DFT results

r2SCAN meta-GGA gives Sr4CuAuBi2 in P4/mmm, no. 123 (1 + 1 superlattice) a mean atomic volume of 31.5 Å³ per atom. r2SCAN meta-GGA gives Ti4NiC2 in Cmcm a mean atomic volume of 12.4 Å³ per atom. r2SCAN meta-GGA gives Zr2Mn2Sn in Cmmm, no. 65 a mean atomic volume of 19.4 Å³ per atom. PET-MAD-S 1.6 (machine-learned potential) gives PdSiGe2P2 in P1, no. 1 a mean atomic volume of 18.2 Å³ per atom. MS-PBEl gives NbPtCu4 in F-43m a mean atomic volume of 12.7 Å³ per atom. r2SCAN meta-GGA predicts that GdThAs2 in R-3m, no. 166 has a mean atomic volume of 26.3 Å³ per atom. r2SCAN meta-GGA gives a statistically disordered mixed crystal of BaZrxNb1−xO3 (x = 0.5) in Pm-3m, no. 221 a mean atomic volume of 14.3 Å³ per atom. HSE06 hybrid DFT predicts that Mg2V2O7 in P-1 (+0.5% uniaxial strain along [010]) has a mean atomic volume of 12.2 Å³ per atom. In the lab, unstrained Mg2V2O7 (P-1) shows a volume of 12.13 Å³/atom (diffraction). r2SCAN meta-GGA predicts that TmFe4Ge2 in P42/mnm, no. 136 has a mean atomic volume of 14.9 Å³ per atom. r2SCAN meta-GGA gives ordered Hg0.5Zn0.5BeSSe in Cmm2, no. 35 a mean atomic volume of 19.7 Å³ per atom. HSE06 hybrid DFT gives IrCu7 in Pmmm, no. 47 a mean atomic volume of 12.3 Å³ per atom. HSE06 hybrid DFT predicts that MnCoFe2Al8 in P4/mmm, no. 123 (1 + 1 superlattice) has a mean atomic volume of 12.7 Å³ per atom. r2SCAN meta-GGA predicts that MgCr5TeSe7 in R3m, no. 160 has a mean atomic volume of 22.3 Å³ per atom. DFT (PBEsol) predicts that AgCuAl4 in P3m1, no. 156 has a mean atomic volume of 15.4 Å³ per atom. r2SCAN meta-GGA gives Ca2MgP2 in Cmc21, no. 36 a mean atomic volume of 23.6 Å³ per atom. r2SCAN+rVV10 gives AgBr in P63/mmc a mean atomic volume of 23.8 Å³ per atom. Experimentally, AgBr (Fm-3m) has a volume of 24.07 Å³/atom (diffraction).